Simulation summary

[r2SCAN] LaPd2B2C (space group I4/mmm): volume per atom = 13 Å^3/atom
[r2SCANh] BaMg2Sb2 (space group P-3m1): volume per atom = 32 Å^3/atom [lab value: volume 31.92 Å³/atom (diffraction)]
[r2SCAN] Na2CdSnTe4 (space group I-4): volume per atom = 38 Å^3/atom
[MS2] ceria (CeO2), at 4 GPa: volume per atom = 13 Å^3/atom [lab value: CeO2 (Fm-3m) at ambient pressure: volume 13.19 Å³/atom (295 K, diffraction)]
[PBEsol] gamma TiAl: volume per atom = 16 Å^3/atom
[r2SCAN] zircon-type ScPO4 (space group I41/amd): volume per atom = 10 Å^3/atom [lab value: volume 10.43 Å³/atom (diffraction)]
[r2SCAN] KPtGe (space group No. 198): volume per atom = 26 Å^3/atom
[r2SCAN] BaPbAs (space group No. 129): volume per atom = 36 Å^3/atom
[r2SCAN] KBiF4 (space group R-3m): volume per atom = 17 Å^3/atom
[HSE06] Ac2S3 (space group No. 206), no spin: volume per atom = 33 Å^3/atom
[r2SCAN] CaNpNi8B2 (space group P6/mmm): volume per atom = 12 Å^3/atom
[PBE] Ti2AlC MAX phase (space group No. 194), -0.75% biaxial strain in the (0001) plane: volume per atom = 14 Å^3/atom
[r2SCAN] TiTaRu2 (space group No. 225): volume per atom = 15 Å^3/atom
[LDA] Li2PtAl (space group No. 216): volume per atom = 13 Å^3/atom [lab value: volume 13.47 Å³/atom (diffraction)]
[r2SCAN] MnO (space group P4/nmm): volume per atom = 12 Å^3/atom [lab value: MnO (Fm-3m): volume 10.97 Å³/atom (diffraction)]
[r2SCAN+rVV10] LiBaSb (space group No. 194): volume per atom = 32 Å^3/atom [lab value: volume 31.22 Å³/atom (293 K, diffraction)]